Calculated properties

Task: estimate the r²SCAN+rVV10 result for C7H8S [P21/c].
Answer: energy above the convex hull 123 meV atom⁻¹, cohesive energy E$_{c}$ 4.77 eV per atom and theoretical density 1.36 g cm⁻³

Q: What does r²SCAN with HSE06 band edges give for the MgEr–β-Ga$_{2}$O$_{3}$(001) interface (remark: this method failed its lab check; 4f levels left out)?
A: The electron Schottky barrier is -0.29 eV and the hole Schottky barrier is 4.48 eV.

Task: estimate the HSE06 with spin–orbit coupling result for GeSi$_{2}$As$_{3}$ [C2/m, no. 12].
Answer: intrinsic conductivity per unit relaxation time (σ/τ) along the best-conducting principal axis at T = 600 K 7.7e-05 ×10¹⁸ per Ω m s, intrinsic conductivity per unit relaxation time (σ/τ) along the best-conducting principal axis at T = 900 K 0.0068 ×10¹⁸ per Ω m s, undoped conductivity-to-relaxation-time ratio in the second most conductive principal direction at 600 K 6.2e-05 ×10¹⁸ per Ω m s, undoped conductivity-to-relaxation-time ratio in the second most conductive principal direction at 900 K 0.0060 ×10¹⁸ per Ω m s, σ/τ (no doping, third principal direction, T = 600 K) 4.5e-05 ×10¹⁸ per Ω m s and σ/τ (no doping, third principal direction, T = 900 K) 0.0040 ×10¹⁸ per Ω m s

Q: What does vdW-DF-cx give for Rb2ZnF6 [Fm-3m] (remark: doubtful: a missing or small moment may come from starting with too little spin, or none)?
A: The DOS within ~0.2 eV of E$_{F}$ is 1.344 states/eV per atom.

Task: estimate the r2SCAN meta-GGA result for LaYSn [I4/mmm, no. 139].
Answer: formation energy from the elements -0.77 eV per atom

Q: What does r²SCAN+rVV10 give for Pmc2$_{1}$ AlGaN$_{2}$(010) [wurtzite (10-10)]/I$\bar{4}$2d SiO$_{2}$(001)?
A: The shortest film–substrate distance is 1.79 angstrom.

Task: estimate the r2SCAN meta-GGA result for Zr$_{3}$Bi [P4/mmm, no. 123].
Answer: average interband dielectric loss factor ε″ over the 800–2500 nm band 38

Q: What does r²SCAN with spin–orbit coupling give for Sc2NbMn5B2 [P4/mbm]?
A: The niobium orbital moment m$_{orb}$ for S ∥ c is -0.020 Bohr magnetons and the orbital contribution to the Nb magnetic moment with spins oriented along the a axis is -0.023 Bohr magnetons.

Q: What does HSE06+D3 give for BiPt$_{2}$P$_{7}$F$_{24}$ [R3m, no. 160]?
A: The theoretical band gap E$_{g}$ is 4.11 eV.

Task: estimate the r2SCAN meta-GGA result for CaIr$_{2}$P$_{2}$ [P3$_{2}$21, no. 154].
Answer: V$_{zz}$ at the Ca nucleus -1.48 ×10²¹ V/m², η of the EFG at Ca 0.62, absolute value of the nuclear quadrupole coupling constant of calcium 1.46 MHz, highest pure quadrupole resonance frequency of calcium 0.300 MHz, V$_{zz}$ at the P nucleus -3.52 ×10²¹ V/m² and η of the EFG at P 0.37

Task: estimate the HSE06 hybrid DFT result for TaO$_{2}$ (tantalum dioxide) [I4$_{1}$/a, no. 88].
Answer: theoretical band gap E$_{g}$ 1.36 eV
Experiment gives TaO2 (P42/mnm) a band gap of 0.3 eV (film, spectroscopic ellipsometry).

Q: What does HSE06 hybrid DFT give for a Sn vacancy defect (Vac$_\text{Sn}$) in SnGeO$_{4}$ [Cmmm, no. 65]?
A: The ε(4-/3-) − E$_{v}$ is 2.17 eV and the E$_{c}$ − ε(4-/3-) is 0.80 eV.

Task: estimate the r2SCAN meta-GGA result for Zn$_{2}$SnSiN$_{4}$ [I$\bar{4}$, no. 82].
Answer: average longitudinal optical (LO) phonon energy 81 meV

Q: What does r2SCAN meta-GGA give for Ru2Sb2O7 [Fd-3m]?
A: The volume per atom is 11.6 Å3/atom.

Q: What does r2SCAN meta-GGA give for LaAu2Sn3 [C2/m]?
A: The volume per atom is 25.3 Å3/atom.

Q: What does r2SCAN meta-GGA give for MgNi2Sb [Fm-3m]?
A: The resistivity ρ at 300 K is 19.0 μΩ·cm.